* NbAl<sub>2</sub>KO<sub>6</sub> in C2/c, #15: MACE-MPA-0+D3(BJ) (machine-learned potential) enthalpy of formation -2.82 eV atom⁻¹
* Ti<sub>10</sub>BaS<sub>16</sub> in P-1, #2: DFT-r2SCAN enthalpy of formation -1.71 eV atom⁻¹
* farringtonite tribasic magnesium phosphate: revPBE+D3 enthalpy of formation -2.56 eV atom⁻¹ [expt.: formation enthalpy -3780 kJ/mol, or -3.014 eV/atom (powder, 298 K, tabulated thermochemical value)]
* α-lead difluoride in Pnma, #62: DFT-r2SCAN enthalpy of formation -2.56 eV atom⁻¹ [expt.: formation enthalpy -677 kJ/mol (orthorhombic)]
* UB2 in P6/mmm: rVV10 enthalpy of formation -0.58 eV atom⁻¹ [expt.: formation enthalpy -39.3 kcal/mol (298 K)]
* B20 manganese monosilicide in P2<sub>1</sub>3, #198: vdW-DF-cx enthalpy of formation -0.51 eV atom⁻¹ [expt.: formation enthalpy -14.48 kcal/mol (298 K)]
* RbMnI3 in P-1: r²SCAN+U+rVV10 enthalpy of formation -1.16 eV atom⁻¹
* NpCa<sub>2</sub>KO<sub>6</sub> in R3, #146: DFT-r2SCAN enthalpy of formation -2.88 eV atom⁻¹
* CoLa<sub>2</sub>Sr in R3m, #160: DFT-r2SCAN enthalpy of formation 0.04 eV atom⁻¹
* BaSrZnB2O6 in Cm: r²SCAN+D3(BJ) enthalpy of formation -2.77 eV atom⁻¹
* Hg<sub>2</sub>MoO<sub>6</sub>Se in Pbcm, #57: DFT-r2SCAN enthalpy of formation -1.21 eV atom⁻¹
* InCo<sub>3</sub> in Cmcm, #63: DFT-r2SCAN enthalpy of formation 0.10 eV atom⁻¹
* Mg<sub>3</sub>SSe<sub>2</sub> in Immm, #71: BEEF-vdW (remark: doubtful: it includes the strain energy of another functional's geometry) enthalpy of formation -1.33 eV atom⁻¹
* Mn<sub>7</sub>SnP<sub>12</sub>O<sub>48</sub> in P1, #1: r²SCAN+U enthalpy of formation -2.08 eV atom⁻¹
* Ti2CuB2 in Cmmm: TPSS (remark: doubtful: it includes the strain energy of another functional's geometry) enthalpy of formation -0.68 eV atom⁻¹
* Ba6AuZn2N in P21/c: DFT-r2SCAN enthalpy of formation -0.36 eV atom⁻¹